[GGA-PBEsol] C15 LaRu2 in Fd-3m: calculated band-gap energy = 0.00 eV [measured: band gap 0 eV (a metal, no gap)]
[r²SCAN] Hf4N3 in R3m: Hf 5d projected DOS at the Fermi level (states/eV per Hf atom) = 0.52, N 2p projected DOS at the Fermi level (states/eV per N atom) = 0.10
[r²SCAN] La3Pt2 in R-3: mean ε2 over 800–2500 nm (interband only, no Drude term) = 48
[DFT-LDA] Nb5CoZn4 in P4/mmm: volume = 14.8 Å3/atom